Calculated properties

Crystal; Space group; Case; experimental value; Functional; Result
TaRu2Si; P4/mmm; keeping the WRu2Si lattice; -; DFT-LDA; "DOS within ~0.2 eV of E_F 0.698 states/eV per atom; average v_F 5.067 10⁵ m/s"
MgHfZrIn; Pmma; SL with (m, n) = (1, 1); -; GGA-PBEsol; V/N 20.9 Å³/atom
Ag3NbS4; P-43m; chlorine replacing sulfur (ClS), in the growth regime where the defect forms most readily; -; r²SCAN+rVV10 with HSE06 band edges; defect formation energy E^f for a mid-gap Fermi level 1.70 eV
CaC2; I4/mmm; holes in the valence band; -; r²SCAN+SOC; "Seebeck coefficient at 300 K and a carrier concentration of 1e+18 cm⁻³ 652 μV K⁻¹; Seebeck coefficient at 300 K and a carrier concentration of 1e+19 cm⁻³ 454 μV K⁻¹; Seebeck coefficient at 300 K and a carrier concentration of 1e+20 cm⁻³ 258 μV K⁻¹; Seebeck coefficient at 300 K and a carrier concentration of 1e+21 cm⁻³ 85 μV K⁻¹"
CePu3P4; Cmmm; -; -; HSE06 hybrid DFT; theoretical bandgap 0.00 eV
In5Al2As5Bi2; R3m; -; -; GGA-PBEsol; lowest optical-branch frequency at the BZ center (negative for an imaginary mode) 17.19 1/cm
hexagonal close-packed Zn; -; -; volume = 15.21 Å³/atom (diffraction); r²SCAN+D4; V/N 14.1 Å³/atom
C14H12CuN2O8S2; P-1; -; -; r²SCAN+rVV10; E_form -0.39 eV atom⁻¹